Calculated properties

| Formula | Symmetry | System | Functional | Average volume per atom [Å^3/atom] | lab value |
|---|---|---|---|---|---|
| K3As11 | Pbcn | - | r2SCAN+rVV10 | 30.0 | volume 30.00 Å³/atom (diffraction) |
| Sc2ZrZn5 | Amm2 | - | DFT-r2SCAN | 17.3 | - |
| anglesite (PbSO₄) | - | - | DFT-r2SCAN | 13.3 | - |
| PtZr₆Si₂ | P6̄2m, #189 | - | DFT-r2SCAN | 20.0 | - |
| CdBa₂S₃ | Pnma, #62 | - | r2SCAN+rVV10 | 28.1 | volume 27.77 Å³/atom (diffraction) |
| InAg₂Ba₅ | I4/mcm, #140 | - | DFT-r2SCAN | 42.1 | - |
| AlInCaSe₄ | I4̄, #82 | +2% isotropic strain within the (100) plane | DFT (LDA) | 26.9 | - |
| Ir₂MgS₄ | Fd3̄m, #227 | - | DFT-r2SCAN | 18.7 | - |
| RhGeO₄ | Cmmm, #65 | +1% uniaxial deformation along [010] | MACE-MPA-0 (machine-learned potential) | 10.5 | - |
| AuYOSe | P4/nmm, #129 | - | DFT-r2SCAN | 18.3 | - |
| BaCuAgO2 | C2/c | - | AM05 | 17.2 | - |
| ZnRuBa₂N | P4/mmm, #123 | - | SevenNet-0 (machine-learned potential) | 27.8 | - |